{"compound": "monoclinic Cs2ZnAt4", "space_group": "P2_1/m, monoclinic", "system": "At-site vacancy (VAt), Wyckoff 4f, x = 0.45, y = 0.51, z = 0.71, most favourable chemical potentials for this defect", "method": "r²SCAN+rVV10 with HSE06 band edges", "formation energy with Fermi level at valence band top (charge +1) [eV]": -0.60, "formation energy with Fermi level at valence band top (charge 0) [eV]": 1.56, "formation energy with Fermi level at valence band top (charge -1) [eV]": 3.72}
{"compound": "trigonal BaY2S3", "space_group": "P-3m1, trigonal", "method": "DFT (r2SCAN)", "volume [Å³ per atom]": 24.2}
{"compound": "rhombohedral AgHgF3", "space_group": "R3c, rhombohedral", "method": "DFT (r2SCAN)", "mean Bader basin volume (Ag) [Å³]": 17.8, "mean Bader basin volume (Hg) [Å³]": 17.4, "mean Bader basin volume (F) [Å³]": 12.5}
{"compound": "monoclinic NaLiInF5", "space_group": "C2/c, monoclinic", "method": "DFT (r2SCAN)", "electron mass (at 8° from c) [m_e]": 0.63, "electron mass (at 8° from the normal to the bc plane) [m_e]": 0.68, "electron mass (along b) [m_e]": 0.71}
{"compound": "hexagonal LiBaAs", "space_group": "P-6m2, hexagonal", "system": "Li-site vacancy (VLi)", "method": "r²SCAN+rVV10 with HSE06 band edges", "remark": "further charges may be stable", "transition level above valence band (+3/-1) [eV]": 0.08, "transition level below conduction band (+3/-1) [eV]": 1.15}
{"compound": "orthorhombic La3Mg2Ga", "space_group": "Cmmm, orthorhombic", "method": "DFT (r2SCAN)", "resistivity times mean free path along worst axis [×10⁻¹⁶ Ω m²]": 35.6}
{"compound": "Cd0.375Hg0.625Te/CdTe heterojunction, coherently strained to (001)-oriented Hg0.625Zn0.375Te", "method": "HSE06 with spin–orbit coupling", "electron barrier from the first layer into the second [eV]": 0.753, "hole barrier from the first layer into the second [eV]": 0.309, "theoretical first layer's gap [eV]": 0.179, "theoretical second layer's gap [eV]": 1.24}
{"compound": "monoclinic Y5ScN4", "space_group": "C2/m, monoclinic", "method": "PET-OMat-S (machine-learned potential)", "formation energy [eV per atom]": -1.41}
{"compound": "orthorhombic BaSiO3", "method": "DFT (r2SCAN)", "remark": "without LO-TO splitting", "highest zone-center phonon frequency [cm⁻¹]": 1037}
{"compound": "Sc2ReTc3", "space_group": "P63/mmc", "system": "(11-20) surface", "method": "DFT (r2SCAN)", "surface energy [J/m²]": 2.49}
{"compound": "orthorhombic LiCrCl4", "space_group": "Imma, orthorhombic", "method": "r²SCAN+U", "rms displacement at 298 K (Li, a) [Å]": 0.163, "rms displacement at 298 K (Li, b) [Å]": 0.163, "rms displacement at 298 K (Li, c) [Å]": 0.168, "rms displacement at 298 K (Cr, a) [Å]": 0.092, "rms displacement at 298 K (Cr, b) [Å]": 0.117, "rms displacement at 298 K (Cr, c) [Å]": 0.115}
{"compound": "phenacite (Be2SiO4)", "method": "DFT (r2SCAN)", "isotropic shear modulus [GPa]": 103, "isotropic Young's modulus [GPa]": 261, "isotropic Poisson's ratio": 0.268, "elastic constant C11 [GPa]": 329, "elastic constant C12 [GPa]": 137, "elastic constant C13 [GPa]": 88.9, "measured": "shear modulus 98.9 GPa (phenacite, single crystal, 298 K, isotropic average), C11 341.9 GPa (phenacite, single crystal, 298 K), C12 148 GPa (phenacite, single crystal, 298 K), C13 136 GPa"}
{"compound": "hexagonal ordered GaSe0.75S0.25", "space_group": "P6_3mc, hexagonal", "system": "at p = 6 GPa", "method": "rev-vdW-DF2", "volume [Å³ per atom]": 21.2}
{"compound": "cubic HfCo2In", "space_group": "Fm-3m, cubic", "method": "OFR2", "theoretical band gap [eV]": 0.00}
{"compound": "monoclinic TlHgICl2", "space_group": "P2_1/m, monoclinic", "method": "r²SCAN+rVV10", "theoretical least direct gap with spin-orbit coupling [eV]": 2.72}
{"compound": "orthorhombic LaAl2", "space_group": "Imma, orthorhombic", "method": "DFT (r2SCAN)", "permittivity at 633 nm (ε1)": 4.2, "permittivity at 633 nm (ε2)": 26}
{"compound": "orthorhombic K2CaHgSbAs", "space_group": "Pmc2_1, orthorhombic", "method": "r²SCAN+rVV10", "net magnetic moment [μB per atom]": 0.00}
{"compound": "orthorhombic CsAgO2", "space_group": "Pmmm, orthorhombic", "method": "DFT (LDA)", "lowest optical phonon at the zone centre (negative if imaginary) [cm⁻¹]": 63.25}
{"compound": "rhombohedral Y5Sc3As8", "space_group": "R-3m, rhombohedral", "method": "DFT (r2SCAN)", "elastic constant (C11) [GPa]": 158, "elastic constant (C12) [GPa]": 42.3, "elastic constant (C13) [GPa]": 53.5, "elastic constant (C33) [GPa]": 146, "elastic constant (C44) [GPa]": 69.1, "elastic constant (C14) [GPa]": -16.2}
{"compound": "scheelite YNbO4", "method": "mBEEF", "remark": "doubtful: it includes the strain energy of another functional's geometry", "formation energy [eV per atom]": -3.51}
{"compound": "orthorhombic Zr3Pd2Zn4", "space_group": "Cccm, orthorhombic", "method": "DFT (r2SCAN)", "width of hyperbolic range [eV]": 0.00, "mean interband ε2 from 800 to 2500 nm": 48}
{"compound": "L21-Ni2TiAl", "method": "DFT (PBEsol)", "formation energy [eV per atom]": -0.64}
{"compound": "monoclinic TeSe4", "space_group": "Cc, monoclinic", "method": "r²SCAN+rVV10", "remark": "elastically unstable", "elastic constant (C46) [GPa]": -4.1}
{"compound": "cubic CaAu2In", "space_group": "Fm-3m, cubic", "method": "DFT (PBEsol)", "bulk modulus [GPa]": 77}
{"compound": "monoclinic Y(IO3)3", "space_group": "P2_1/c, monoclinic", "method": "DFT (r2SCAN)", "elastic constant (C46) [GPa]": 0.0}
{"compound": "Na2HF", "space_group": "P4/mmm", "method": "r²SCANh", "theoretical smallest direct gap [eV]": 6.293, "median energy of the optical transitions [eV]": 9.104}
{"compound": "rhombohedral Hf4PdC3", "space_group": "R-3m, rhombohedral", "method": "r²SCAN+rVV10", "free path beyond which half of the heat is carried at 300 K by the Boltzmann equation in r2SCAN [nm]": 14.2, "share of the heat-carrying phonons' scattering that is by four-phonon collisions at 300 K by the Boltzmann equation in r2SCAN [%]": 11.3}
{"compound": "Sr2SnO4", "space_group": "Cmce", "system": "-2% biaxial strain in the (100) plane", "method": "DFT (PBEsol)", "remark": "without LO-TO splitting", "highest zone-center phonon frequency [cm⁻¹]": 750}
{"compound": "rock-salt RbBr", "space_group": "Fm-3m, cubic", "method": "r²SCAN0", "theoretical band gap [eV]": 6.48, "measured": "band gap 7.5 eV (at an uncertain temperature)"}
{"compound": "triclinic PtGe3P2", "space_group": "P1, triclinic", "method": "r²SCAN shifted to the HSE06 gap", "theoretical onset above band gap [eV]": 0.54, "onset of direct absorption at 10 per μm [eV]": 1.54, "direct absorption at 589 nm [per μm]": 34, "efficiency of an ideal solar cell 0.5 μm thick by direct absorption [%]": 8.1}
{"compound": "tetragonal FeCoB", "space_group": "P4/mbm, tetragonal", "method": "DFT (r2SCAN)", "largest atomic moment [μB]": 2.47, "magnetisation [T]": 1.64, "size of the spin polarisation at Fermi level [%]": 70, "lead of parallel spins over the best other order [meV per magnetic atom]": 117}
{"compound": "LiFe2OF5", "space_group": "Pc", "method": "r²SCAN+U shifted to the HSE06 gap", "onset of direct absorption at 1 per μm [eV]": 4.44, "theoretical onset above band gap [eV]": 0.17, "onset of direct absorption at 10 per μm [eV]": 4.60, "direct absorption at 589 nm [per μm]": 0.00, "efficiency of an ideal solar cell 0.5 μm thick by direct absorption [%]": 0.0}